Sr2MgO2I2 in #12, (001)-plane biaxial strain: +2% | PET-OMat-S (machine-learned potential) | volume 26.1 Å³/atom
Sc9Cd3O2 in P-3m1 | DFT (r2SCAN) | volume 19.0 Å³/atom
Ru-Ir-Ni compound Ru3Ir2Ni2 in #166 | DFT (r2SCAN) | volume 13.0 Å³/atom
thallium indium tin iodide (Tl2In2SnI6) in #12 | r2SCAN+rVV10 | volume 42.0 Å³/atom
lutetium tantalum oxide (LuTaO4) in #36 | HSEsol | volume 12.8 Å³/atom; vs experimental value: LuTaO4 (P2/c): volume 11.92 Å³/atom (diffraction)
HfZr2ScGa4Sb4 in #44 | hybrid DFT (HSE06) | volume 21.7 Å³/atom
samarium scandium phosphide (SmScP2) in #166 | PET-OMat-S (machine-learned potential) | volume 21.6 Å³/atom
Na4PbGe2S6 in #5 | DFT (r2SCAN) | volume 22.9 Å³/atom